DFT results

At the r2SCAN+rVV10 level, Eu(SH)I (space group P63mc) shows a mean atomic volume of 28.0 A^3/atom.
At the r2SCAN+rVV10 level, Na2Ge2Se5 (space group P21/c) shows a mean atomic volume of 28.0 A^3/atom. In experiments on Na2Ge2Se5 (Pna21), the volume is 26.54 Å³/atom (293 K, diffraction).